Formula & Space group & Case & Theory & Remark & Isotropic aggregate V$_{S}$ [km/s] & Elastic Debye temperature θ$_{D}$ [K] & measured \\
\hline
Rb$_{2}$AuLiSe$_{2}$ & C2/m & - & GGA-PBEsol & - & 1.269 & 130.2 & - \\
CuAgP$_{2}$Se$_{2}$ & Pmc2$_{1}$ & - & PET-OMat-S (machine-learned potential) & - & 1.941 & 233.4 & - \\
Gd3CsNa2S6 & C2/m & - & r2SCAN meta-GGA & - & 2.336 & 259.8 & - \\
bismuth orthoniobate (BiNbO$_{4}$) & C2/c & - & GGA-PBEsol & - & 2.677 & 380.1 & - \\
Hf$_{5}$ZrO$_{6}$ & P$\bar{6}$ & - & MACE-MPA-0 (machine-learned potential) & - & 2.030 & 291.3 & - \\
W$_{2}$Ni$_{6}$Mg$_{3}$Zn & I4mm & - & MACE-MPA-0 (machine-learned potential) & - & 2.541 & 354.7 & - \\
Sr$_{4}$Ca$_{4}$SiGe$_{3}$ & I4mm & - & GGA-PBEsol & - & 2.408 & 254.8 & - \\
Mg$_{2}$Nb$_{2}$O$_{7}$ & C2/m & - & GGA-PBEsol & - & 2.931 & 413.3 & - \\
Cu$_{5}$AgAl$_{9}$ & C2 & - & EAM (force field) & - & 2.651 & 358.0 & - \\
Fe2Ga2Ge & P-3m1 & - & GGA-PBEsol & not the ground state & 2.852 & 394.9 & - \\
BaCaZnSe$_{3}$ & Cm & - & MACE-MPA-0 (machine-learned potential) & - & 1.736 & 187.2 & - \\
Na$_{5}$HCl$_{3}$F & Cm & - & SevenNet-0+D3(BJ) (machine-learned potential) & - & 2.673 & 333.6 & - \\
Cd2BrCl5 & C2 & - & GGA-PBEsol & - & 0.670 & 68.70 & - \\
Ta$_{3}$Ag & Cmmm & at 8 GPa & r2SCAN meta-GGA & - & 2.044 & 266.2 & - \\
Ti3TaNb2GeSi2 & Imm2 & - & PET-OMAD-S (machine-learned potential) & - & 3.210 & 425.9 & - \\
Hf$_{3}$TiRh$_{4}$Si$_{4}$ & P$\bar{1}$ & - & PET-OMAD-S (machine-learned potential) & - & 2.904 & 390.5 & - \\
LaYV$_{2}$O$_{8}$ & I$\bar{4}$m2 & - & GGA-PBEsol & - & 3.038 & 421.6 & - \\
In3GaN2As2 & Amm2 & - & GGA-PBEsol & - & 2.226 & 274.7 & - \\
SrMg6AlIn & P4mm & - & r2SCAN meta-GGA & - & 2.830 & 320.8 & - \\
tetrataenite (NiFe) & - & - & GGA-PBEsol & - & 3.423 & 514.7 & NiFe (alloy, Fm-3m): Debye temperature = 419 K (from elastic constants, from low-temperature single-crystal elastic constants) \\
Sr$_{3}$CaRuN$_{4}$ & P1 & - & SevenNet-0 (machine-learned potential) & doubtful: it relaxed to a cell whose proportions differ from the given one's by over 8% & 1.789 & 228.6 & - \\
VMoWS$_{4}$ & Cm & - & MACE-MPA-0 (machine-learned potential) & not the ground state & 3.172 & 415.0 & - \\
MnInAl2 & I4/mmm & - & HSE06 hybrid DFT & - & 2.413 & 304.4 & - \\
Ge$_{2}$TeSe & Pm & - & PET-OMAD-S (machine-learned potential) & - & 1.993 & 226.7 & - \\